Computed values

r²SCAN run on monoclinic GeRh2Sb [P21/m] finished: L* = 78, CIELAB red-green coordinate a* = -1, b* value = 4, CIELAB chroma = 4
r²SCAN run on monoclinic Ba2MgPd2 [C2/m] finished: Re(ε) at 633 nm = -0.81, imaginary part of the relative permittivity at 633 nm = 12
r²SCAN run on amorphous GeO2, As on Ge's site, mean over sites (remark: the same calculation in HSE06 failed its lab check; a learned potential made the glass) finished: (0/+1) charge transition level above the VBM = 2.93 eV, (-1/0) charge transition level above the VBM = 2.13 eV, (-1/+1) charge transition level above the VBM = 2.53 eV
GGA-PBEsol run on tetragonal F2SeSr2 [I4/mmm] finished: harmonic average of the effective mass of holes over crystal directions = 0.829 m0, G_VRH = 24.79 GPa, Young's modulus (Voigt–Reuss–Hill average) = 64.66 GPa, C11 = 115.5 GPa, C12 = 20.30 GPa
G0W0@r2SCAN run on monoclinic CdClSbSe2 [C2/m] finished: p-type Fermi surface complexity factor Nv*K* from G0W0 = 3.6, G₀W₀ quasiparticle hole mass in the direction of smallest mass = 0.50 m0, G₀W₀ quasiparticle hole mass in the direction of largest mass = 6.54 m0, assured Nv*K* for holes from single-shot GW = 2.1, assured hole density-of-states effective mass (G0W0) = 1.48 m0
r²SCAN run on VMn3Ga2C2 [P3m1] finished: zz component of the V electric-field-gradient tensor in its principal axis system = 0.85 ×10²¹ V/m², V quadrupolar asymmetry parameter ηQ = 0.00, magnitude of e²qQ/h at the V site = 1.07 MHz, highest nuclear quadrupole resonance frequency of vanadium = 0.229 MHz
PBEsol+DMFT at 600 K, paramagnetic run on monoclinic CoO7Ra2Si2 [C2/c] finished: largest single-axis instantaneous local moment from dynamical mean-field theory = 2.89 μ_B, largest long-lived local moment along one axis in paramagnetic DMFT = 2.90 μ_B, DMFT band gap in the paramagnetic phase = 4.49 eV
HSE06 with spin–orbit coupling run on orthorhombic CaLa2O4 [Pnma], hole-type charge carriers finished: absolute Seebeck coefficient S(T = 600 K) at doping level N = 1e+18 cm⁻³ = 704 μV K⁻¹, absolute Seebeck coefficient S(T = 600 K) at doping level N = 1e+19 cm⁻³ = 506 μV K⁻¹, absolute Seebeck coefficient S(T = 600 K) at doping level N = 1e+20 cm⁻³ = 309 μV K⁻¹, absolute Seebeck coefficient S(T = 600 K) at doping level N = 1e+21 cm⁻³ = 123 μV K⁻¹
GGA-PBEsol run on zinc-blende TeZn, +1.6% uniaxial strain along [111], other dimensions held (remark: without LO-TO splitting) finished: highest phonon wavenumber at q = 0 (without LO–TO splitting) = 178 cm^-1; vs measured: unstrained TeZn (zinc blende, F-43m): highest zone-centre phonon 177 cm⁻¹ (single crystal, 300 K, off-resonance Raman)
r2SCAN+U run on monoclinic B2Cs2O7Pu [C2/c] finished: average Cs Bader charge = 0.90 e, average Pu Bader charge = 2.79 e, average B Bader charge = 2.41 e, average O Bader charge = -1.34 e
r2SCAN+U run on monoclinic Co2O15P5 [P2/c] (remark: may be too low, without LO-TO splitting) finished: phonon cutoff frequency = 1264 cm^-1
r2SCAN with spin–orbit coupling run on cubic BrMoS [F-43m], electrons as charge carriers (remark: The undoped crystal's own electrons and holes change the coefficient by 10 μV/K or more up to 10¹⁸ per cm³ at 900 K, and the second set's often at heavier doping and lower temperature too. Those values hang on the gap, and on giving electrons and holes the same relaxation time. r2SCAN usually makes a gap too narrow. HSE06 gives these bands a gap of 1.72 eV) finished: absolute Seebeck coefficient S(T = 600 K) at doping level N = 1e+18 cm⁻³ = -640 μV K⁻¹, absolute Seebeck coefficient S(T = 600 K) at doping level N = 1e+19 cm⁻³ = -442 μV K⁻¹, absolute Seebeck coefficient S(T = 600 K) at doping level N = 1e+20 cm⁻³ = -248 μV K⁻¹, absolute Seebeck coefficient S(T = 600 K) at doping level N = 1e+21 cm⁻³ = -84 μV K⁻¹
r2SCAN+U+rVV10 run on triclinic AuCl8Fe2Rb [P-1] finished: atomic volume = 28.2 A^3/atom
r²SCAN run on triclinic Ir3La5MgO16 [P-1] finished: energy above the convex hull = 0.0 meV/atom, E_coh = 6.05 eV per atom, calculated density = 8.05 g/cm³, spin-orbit-corrected cohesive energy E_coh = 5.94 eV per atom
r²SCAN run on monoclinic CoGa2Mg [P21/c] finished: elastic stiffness constant C44 = 69.9 GPa, elastic stiffness constant C55 = 73.2 GPa, elastic stiffness constant C66 = 63.3 GPa, elastic stiffness constant C15 = 0.7 GPa, elastic stiffness constant C25 = 3.3 GPa, elastic stiffness constant C35 = 17.1 GPa
r²SCAN run on CsMnCl3 [Pm-3m], +3% biaxial strain in the (001) plane, other dimensions held finished: magnetic moment per atom = 0.00 Bohr magnetons per atom